DFT results

Task: estimate the DFT (r2SCAN) result for orthorhombic Cs1 Cu1 F6 Hg1 [Imma].
Answer: magnetic moment per atom 0.00 Bohr magnetons per atom

Q: What does DFT (r2SCAN) give for CrVO4-type indium phosphate?
A: The magnetic moment per atom is 0.00 Bohr magnetons per atom.

Task: estimate the DFT (r2SCAN) result for monoclinic Co8 Pt3 [C2/m].
Answer: magnetic moment per atom 1.49 Bohr magnetons per atom

Q: What does r2SCAN+rVV10 give for monoclinic Ac1 Cs4 O4 [C2/m]?
A: The magnetic moment per atom is 0.00 Bohr magnetons per atom.

Q: What does TASK give for tetragonal Cl1 Pr1 S1 [P4/nmm]?
A: The magnetic moment per atom is 0.67 Bohr magnetons per atom.

Task: estimate the rSCAN result for L21 TiCo<sub>2</sub>Sn ((110) in-plane biaxial strain of +1.5%).
Answer: magnetic moment per atom 0.50 Bohr magnetons per atom
Experiment gives unstrained TiCo2Sn (Fm-3m) a saturation moment per atom of 0.5275 μB.

Task: estimate the DFT (PBEsol) result for Ti3Co5Al2 [P4/mmm].
Answer: magnetic moment per atom 0.21 Bohr magnetons per atom

Q: What does DFT (r2SCAN) give for hexagonal Co2 Mg1 [P6<sub>3</sub>/mmc]?
A: The magnetic moment per atom is 1.07 Bohr magnetons per atom.

Task: estimate the DFT (r2SCAN) result for cubic Al1 Pd6 Y12 [Im-3].
Answer: magnetic moment per atom 0.00 Bohr magnetons per atom

Q: What does r2SCAN+rVV10 give for orthorhombic Ag1 Al3 As2 Te2 [Cmm2]?
A: The magnetic moment per atom is 0.00 Bohr magnetons per atom.

Q: What does r2SCAN+rVV10 give for monoclinic Cs1 Fe1 Se3 Zr1 [P2<sub>1</sub>/m]?
A: The magnetic moment per atom is 0.00 Bohr magnetons per atom.

Task: estimate the hybrid DFT (HSE06) result for tetragonal Al2 Ge1 S1 [I-42d].
Answer: magnetic moment per atom 0.00 Bohr magnetons per atom

Q: What does r2SCAN+U give for monoclinic Fe1 Mg3 Mo4 O24 Sr8 [C2/m]?
A: The magnetic moment per atom is 0.00 Bohr magnetons per atom.

Q: What does DFT (LDA) give for the (11-20) surface of BaNbRhO6 [P312] (5.3 Å film)?
A: The magnetic moment per atom is 0.00 Bohr magnetons per atom.

Q: What does hybrid DFT (HSE06) give for rhombohedral Co2 Fe2 Sn1 [R-3m]?
A: The magnetic moment per atom is 1.88 Bohr magnetons per atom.

Task: estimate the DFT (r2SCAN) result for orthorhombic Al1 Fe1 Pt2 [Pmmm].
Answer: magnetic moment per atom 0.00 Bohr magnetons per atom

Task: estimate the PBEsol+SOC result for tetragonal Cl2 Mn1 O2 Sr2 [I4/mmm].
Answer: magnetic moment per atom 0.66 Bohr magnetons per atom

Q: What does r2SCAN+rVV10 give for triclinic C<sub>16</sub>H<sub>12</sub>CoN<sub>8</sub> [P-1]?
A: The magnetic moment per atom is 0.00 Bohr magnetons per atom.

Task: estimate the DFT (r2SCAN) result for Tb2GeSi [Amm2] (remark: 4f moments left out).
Answer: magnetic moment per atom 0.00 Bohr magnetons per atom

Task: estimate the r2SCAN+rVV10 result for monoclinic C<sub>10</sub>H<sub>16</sub>Cl<sub>4</sub>CoN<sub>6</sub>O<sub>2</sub> [C2/c].
Answer: magnetic moment per atom 0.08 Bohr magnetons per atom

Q: What does mBEEF give for tetragonal Ge2 Ni2 U1 [I4/mmm]?
A: The magnetic moment per atom is 0.00 Bohr magnetons per atom.

Task: estimate the DFT (r2SCAN) result for Gd3Ru2Ge3 [Cmcm].
Answer: magnetic moment per atom 0.00 Bohr magnetons per atom

Q: What does DFT (r2SCAN) give for monoclinic Cd2 Se3 Te1 Zn2 [C2]?
A: The magnetic moment per atom is 0.00 Bohr magnetons per atom.

Task: estimate the DFT (LDA) result for tetragonal Ga1 O6 Sb1 Sn1 [P4<sub>2</sub>nm].
Answer: magnetic moment per atom 0.00 Bohr magnetons per atom

Q: What does hybrid DFT (HSE06) give for tetragonal Mn1 Pb4 Se2 Te3 [I4mm] (remark: not the ground state)?
A: The magnetic moment per atom is 0.50 Bohr magnetons per atom.

Task: estimate the DFT (r2SCAN) result for triclinic Nb4 O15 Sr6 [P-1] (remark: the magnetic order is undecided).
Answer: magnetic moment per atom 0.08 Bohr magnetons per atom

Task: estimate the DFT (r2SCAN) result for Mn2Fe3Ge3 [Cmcm] (remark: the magnetic order is undecided).
Answer: magnetic moment per atom 1.67 Bohr magnetons per atom

Q: What does DFT (r2SCAN) give for tetragonal Mg1 O6 Pu1 Tl1 [P4<sub>2</sub>nm]?
A: The magnetic moment per atom is 0.00 Bohr magnetons per atom.

Task: estimate the SCAN+rVV10 result for tetragonal B5 C1 Sm1 [P4mm].
Answer: magnetic moment per atom 0.85 Bohr magnetons per atom

Task: estimate the optB88-vdW result for orthorhombic Co1 Fe1 Ni4 [Pmm2].
Answer: magnetic moment per atom 1.11 Bohr magnetons per atom

Q: What does r2SCAN+rVV10 give for monoclinic S7 W3 [P2]?
A: The magnetic moment per atom is 0.00 Bohr magnetons per atom.

Q: What does r2SCAN+rVV10 give for monoclinic tantalum triselenide [P2<sub>1</sub>/m]?
A: The magnetic moment per atom is 0.00 Bohr magnetons per atom.